Within GGA-PBEsol, merenskyite (palladium ditelluride) ((0001) biaxial strain, ε = +0.8%) is found to have a lowest q = 0 optical phonon frequency ν_opt (minus sign if imaginary) of 72.39 1/cm, a ρ_ab (phonon-limited, 300 K) of 16.99 μΩ-cm, a phonon resistivity ρ_ph parallel to c at T = 300 K of 21.18 μΩ-cm, an electron-phonon interaction constant lambda of 0.517 and an electron mean free path at 300 K of 8.006 nm. As measured, unstrained PdTe2 (CdI2 type, P-3m1) has a resistivity of 60 μΩ cm (ceramic, 300 K, electrical resistivity). As measured, unstrained PdTe2 (CdI2-type, P-3m1) has a resistivity of 70 μΩ cm (single crystal, in the basal plane, 300 K, electrical transport). As measured, unstrained PdTe2 (P-3m1) has an electron–phonon coupling constant of 0.59 (polycrystal, by McMillan's formula, McMillan formula with mu* = 0.13).

Within GGA-PBE, Sr2MgWO6 (Fm-3m) (at 2 GPa) (remark: doubtful) is found to have a hole eff. mass (directional harmonic avg.) of 1.352 mₑ.

A neutral missing B atom (site 1 of 3) in triclinic LaBN2 (P-1, #2) (24-atom supercell, elemental reference states) was studied in GGA-PBEsol, where its energy of formation equals 5.61 eV.

Within r²SCAN, wurtzite cadmium(II) telluride (P63mc, #186) (at p = 6 GPa) is found to have a lattice parameter along the a axis of 4.450 Å, a unit cell dimension c of 7.343 Å, a calculated density of 6.329 g/cm3, a ⟨d_NN⟩ of 2.735 Å, a min. Te–1NN distance of 2.735 Å and a maximum first-shell bond length around tellurium of 2.735 Å. When CdTe (hexagonal, P63mc) at ambient pressure is measured, a = 4.57, c = 7.47 Å. When CdTe (wurtzite, P63mc) at ambient pressure is measured, the density is 5.9 g/cm³ (300 K).

cubic Cr3RhN (Pm-3m, #221) was studied in GGA-PBE, where its net magnetization equals 0.15 μ_B/atom.

Within r²SCAN+rVV10, CaPb2Br2F4 (P4mm) is found to have a calculated density of 5.04 g/cm3 and an atomisation energy per atom of 4.15 eV/atom.

Within r²SCAN, monoclinic BaCaCoN2 (C2/m, #12) is found to have a calculated density of 4.60 g/cm3 and an atomisation energy per atom of 4.35 eV/atom.

Within GGA-PBEsol, Mg2Si (Fm-3m) is found to have a v_L (polycrystal) of 7.665 km/s, a transverse wave speed c_T in a polycrystalline solid of 4.795 km/s and a Debye characteristic temperature from elastic data of 569.2 K. When it is measured, the Debye temperature is 578 K (from elastic constants, from measured elastic constants).

orthorhombic CsRbB2C14 (Imm2, #44) was studied in HSE06@PBE (remark: doubtful), where its calculated E_g equals 0.68 eV.

Within G₀W₀@r²SCAN, hexagonal perovskite rubidium magnesium hydride is found to have an offset of the lowest direct bandgap above the fundamental bandgap in one-shot GW before excitonic corrections of 0.33 eV.

A sheet of SnGeS2 (P21/m) (1 layer) was studied in rev-vdW-DF2 (remark: doubtful), where its energy of cleavage equals 0.50 J/m2.

ilmenite AgSbO3 (R-3) was studied in r²SCAN, where its calculated E_g equals 0.67 eV. When it is measured, the optical gap is 2.5 eV (at room temperature, by spectroscopic ellipsometry, on a pressed pellet).

tetragonal Ta4W4NiSe (P4/nmm, #129) was studied in r²SCAN+rVV10, where its calculated density equals 15.95 g/cm3, its E_hull (compound itself excluded from the hull) equals 54 meV per atom, its atomisation energy per atom equals 7.68 eV/atom and its N(E_F) equals 0.38 per eV per atom.

Within r²SCAN, orthorhombic Cs3Ni2O5 (Cmmm, #65) is found to have a formation energy from the elements of -1.15 eV/atom.

trigonal Ga2AlN3 (P3m1, #156) ((0001) biaxial strain, ε = -1%) was studied in GGA-PBEsol, where its lowest q = 0 optical phonon frequency ν_opt (minus sign if imaginary) equals 119.2 1/cm, its average lattice thermal conductivity at 300 K equals 139.5 W/mK, its lattice thermal conductivity perpendicular to the c axis at 300 K equals 158.1 W/mK, its lattice thermal conductivity κ_L along c at 300 K equals 102.3 W/mK and its average lattice thermal conductivity of the isotopically pure crystal at 300 K equals 156.2 W/mK.

Within r²SCAN+rVV10, delta-lithium aluminium oxide is found to have a calculated minimum direct energy gap of 7.431 eV.

Within optB86b-vdW, orthorhombic rubidium tetrachlorocuprate(II) (Cmce, #64) is found to have a largest local moment of 0.43 Bohr magnetons, a magnetisation μ_0M of 0.00 T and an energy by which FM order is favored over the best competing order of -6 meV per magnetic atom.

Within DD-RSH-CAM with spin-orbit coupling, orthorhombic LiZn3AsSe2 (Imm2, #44) is found to have a calculated minimum direct energy gap less the fundamental gap with the dielectric-dependent range-separated hybrid DD-RSH-CAM of 0.00 eV.

Within PBEsol+DMFT at 600 K, monoclinic Li2AlCrO4 (P2/c, #13) (double counting: following, kelvin: 600) is found to have a magnetic-ion PDOS normalized to the total DOS at the poorer DMFT gap edge (0 when the gap is absent or determined by a wide band) of 79 % and a site-averaged persistent magnetic moment μ_Cr in DMFT of 2.9 Bohr magnetons.

Within r²SCAN+rVV10, orthorhombic CsNaCd2Te3 (P2221, #17) is found to have a net magnetization of 0.00 μ_B/atom.

Within PET-OMAD-S (machine-learned potential), hcp Sc (P63/mmc) (-1.5% uniaxial strain along [0001]) is found to have a lowest q = 0 optical phonon frequency ν_opt (minus sign if imaginary) of 141.4 1/cm.

Within r²SCAN+rVV10, K3I6Br (C2/m) is found to have a calculated density of 3.86 g/cm3, an E_hull (compound itself excluded from the hull) of 61 meV per atom and an atomisation energy per atom of 2.33 eV/atom.

An atomically thin sheet of orthorhombic diantimony triselenide (Pnma, #62) (2L) was studied in PBE+D2, where its calculated minimum direct energy gap equals 0.884 eV. Experimentally, bulk Sb2Se3 (orthorhombic, Pnma) has a smallest direct gap of 1.17 eV (298 K).

tetragonal SrAu2O4 (I41/a, #88) was studied in r²SCAN, where its average volume per atom equals 14.1 Å^3/atom. Experiment gives it a volume of 13.88 Å³/atom (diffraction).